Computed values

ScAlN2 (R-3m), -0.8% biaxial strain in the (0001) plane
functional: PBEsol
VRH shear modulus G: 171.8 GPa
Hill-averaged Young's modulus: 418.0 GPa
elastic tensor component C11: 502.9 GPa
elastic tensor component C12: 136.7 GPa
elastic tensor component C13: 100.5 GPa

Pd5Ca (P6/mmm, #191)
functional: PET-OMAD-S (machine-learned potential)
VRH shear modulus G: 59.90 GPa
Hill-averaged Young's modulus: 156.5 GPa
elastic tensor component C11: 201.3 GPa
elastic tensor component C12: 88.50 GPa
elastic tensor component C13: 96.28 GPa
elastic tensor component C33: 260.0 GPa

NbTiGe4 (F222, #22)
functional: PET-OMat-S (machine-learned potential)
VRH shear modulus G: 83.74 GPa
Hill-averaged Young's modulus: 205.2 GPa
Poisson's ratio (Voigt–Reuss–Hill average): 0.225
longitudinal sound velocity v_l (polycrystalline): 5.691 km s⁻¹
isotropic aggregate V_S: 3.389 km s⁻¹
Θ_D (elastic): 439.9 K

rock-salt LaP
functional: PET-OMAD-S (machine-learned potential)
VRH shear modulus G: 20.14 GPa
Hill-averaged Young's modulus: 54.96 GPa
elastic tensor component C11: 151.6 GPa
elastic tensor component C12: 25.64 GPa
elastic tensor component C44: 7.02 GPa
Poisson's ratio (Voigt–Reuss–Hill average): 0.364

MoSTe (F-43m, #216)
functional: PET-OMAD-S (machine-learned potential)
VRH shear modulus G: 15.62 GPa
Hill-averaged Young's modulus: 43.27 GPa
elastic tensor component C11: 77.28 GPa
elastic tensor component C12: 55.33 GPa
elastic tensor component C44: 19.80 GPa
Poisson's ratio (Voigt–Reuss–Hill average): 0.385

WSiC2 (P-4m2, #115)
functional: MACE-MPA-0 (machine-learned potential)
VRH shear modulus G: 69.54 GPa
Hill-averaged Young's modulus: 186.8 GPa
elastic tensor component C11: 306.9 GPa
elastic tensor component C12: 115.0 GPa
elastic tensor component C13: 156.9 GPa
elastic tensor component C33: 323.6 GPa

B2 AlNi
functional: PET-OMAD-S (machine-learned potential)
VRH shear modulus G: 61.54 GPa
Hill-averaged Young's modulus: 163.1 GPa
elastic tensor component C11: 187.7 GPa
elastic tensor component C12: 139.6 GPa
elastic tensor component C44: 113.2 GPa
highest phonon frequency at q = 0 for the cell used in the calculation: 349.7 cm-1
experiment: shear modulus = 71.5 GPa (polycrystal, 295 K), Young's modulus = 206 GPa (B2), C11 = 211.5 GPa (single crystal), C12 = 143 GPa (B2, single crystal, 298 K), C44 = 112.1 GPa (single crystal)

BAlN2 (P-4m2, #115)
functional: PBEsol
VRH shear modulus G: 178.4 GPa
Hill-averaged Young's modulus: 438.2 GPa
elastic tensor component C11: 565.1 GPa
elastic tensor component C12: 42.66 GPa
elastic tensor component C13: 173.2 GPa